Simulation summary

At the HSE06 level, BiPbO2Br in I4mm shows a calculated min. direct gap of 2.90 eV. In experiments on BiPbO2Br (alloy, I4/mmm), the band gap is 2.3 eV (absorption edge in diffuse reflectance at ambient pressure).
At the HSE06 level, ZrSbH in P-6m2 shows a calculated min. direct gap of 0.06 eV and a bandgap calculated with spin–orbit coupling (SOC) of 0.00 eV.
At the HSE06 level, P2O5 in Pmn21 shows a calculated min. direct gap of 7.31 eV.
According to r2SCAN, La3SbO3 in Fmmm has a calculated min. direct gap of 0.98 eV.
According to HSE06, PtRaK2O4 in I-4m2 has a calculated min. direct gap of 1.14 eV.
At the HSE06 level, RhN3H9Cl3 in P2_1/m shows a calculated min. direct gap of 4.38 eV and a bandgap calculated with spin–orbit coupling (SOC) of 4.34 eV.
At the HSE06 level, ordered Hf0.75Zr0.25O2 in P1 shows a calculated min. direct gap of 6.05 eV, a bandgap calculated with spin–orbit coupling (SOC) of 5.76 eV and a calculated smallest same-k valence-to-conduction gap with SOC of 6.04 eV.
At the HSE06 level, C14H13N5O2S in P-1 shows a calculated min. direct gap of 2.31 eV and a bandgap calculated with spin–orbit coupling (SOC) of 2.28 eV.
At the r²SCAN+rVV10 level, TcO3Cl in P21/c shows a calculated min. direct gap of 3.40 eV.
At the HSE06 level, AlMgLiF6 in P321 shows a calculated min. direct gap of 10.38 eV and a bandgap calculated with spin–orbit coupling (SOC) of 10.38 eV.
At the HSE06 level, HgS2 in C2/c shows a calculated min. direct gap of 2.09 eV.
At the HSE06 level, C3H7CdNO6 in Pna2_1 shows a calculated min. direct gap of 6.64 eV and a bandgap calculated with spin–orbit coupling (SOC) of 6.64 eV.
At the r2SCAN level, AgPbF6 in P-1 shows a calculated min. direct gap of 1.12 eV and a bandgap calculated with spin–orbit coupling (SOC) of 1.01 eV.
According to HSE06, Ru2Sb2O7 in Fd-3m has a calculated min. direct gap of 0.75 eV, a bandgap calculated with spin–orbit coupling (SOC) of 0.43 eV and a calculated smallest same-k valence-to-conduction gap with SOC of 0.48 eV.
According to HSE06, U2Na2SiO8F2 in I4_1/amd has a calculated min. direct gap of 4.23 eV, a bandgap calculated with spin–orbit coupling (SOC) of 3.87 eV and a calculated smallest same-k valence-to-conduction gap with SOC of 3.87 eV.
According to HSE06, Mn3CoO8 in R-3m has a calculated min. direct gap of 2.70 eV.
At the HSE06 level, corundum-type In2O3 in R-3c shows a calculated min. direct gap of 2.74 eV and a bandgap calculated with spin–orbit coupling (SOC) of 2.74 eV. Experiment gives it a band gap of 3.0 eV (corundum type, approximate). Experiment gives In2O3 (Ia-3) a band gap of 2.6 eV.
According to HSE06, Ta2HfZnO8 in P2 has a calculated min. direct gap of 5.62 eV, a D_calc of 8.73 g/cm^3 and a formation energy with respect to competing phases of -1 meV atom⁻¹.
At the r²SCAN+rVV10 level, Sc2SbTe5 in C2/m shows a calculated min. direct gap of 0.58 eV.
According to HSE06, VAgF5 in C2/c has a calculated min. direct gap of 2.54 eV.
According to HSE06, Ga3PTe3 in Cm has a calculated min. direct gap of 0.44 eV, a bandgap calculated with spin–orbit coupling (SOC) of 0.35 eV and a calculated smallest same-k valence-to-conduction gap with SOC of 0.35 eV.
At the B3LYP level, γ'-MoBi2O6 (remark: it relaxed far from the starting structure) shows a calculated min. direct gap of 4.50 eV.
At the HSE06 level, Rb2LiAsO4 in Cmc21 shows a calculated min. direct gap of 5.71 eV and a bandgap calculated with spin–orbit coupling (SOC) of 5.67 eV.
At the HSE06 level, LiNa2Ge3S6 in P-1 shows a calculated min. direct gap of 2.97 eV and a D_calc of 2.66 g/cm^3.
According to r²SCAN+rVV10, UHo2Tl2Se6 in C2/m (remark: 4f levels left out) has a calculated min. direct gap of 0.85 eV and a bandgap calculated with spin–orbit coupling (SOC) of 0.73 eV.
According to HSE06, V2SrO6 in C2/m has a calculated min. direct gap of 4.63 eV and a bandgap calculated with spin–orbit coupling (SOC) of 4.57 eV.
According to r2SCAN, RuLiRbF6 in P312 has a calculated min. direct gap of 0.71 eV.
According to r²SCAN+rVV10, CeCu2Se3 in P21/m has a calculated min. direct gap of 0.10 eV.
According to HSE06, monoclinic GeAs in C2/m has a calculated min. direct gap of 0.74 eV. Measurements on GeAs (C2/m) find a band gap of 0.8 eV (monoclinic layered, single crystal, 77 K, scanning tunnelling spectroscopy).
According to r²SCAN+U, MnZnGe2O6 in C2/c has a calculated min. direct gap of 1.70 eV.
According to r²SCAN+rVV10, C8H7I2NS2 in Pna2_1 has a calculated min. direct gap of 1.85 eV and a bandgap calculated with spin–orbit coupling (SOC) of 1.76 eV.
At the HSE06 level, MgTlIO6 in P312 shows a calculated min. direct gap of 2.28 eV, a bandgap calculated with spin–orbit coupling (SOC) of 1.90 eV and a calculated smallest same-k valence-to-conduction gap with SOC of 2.29 eV.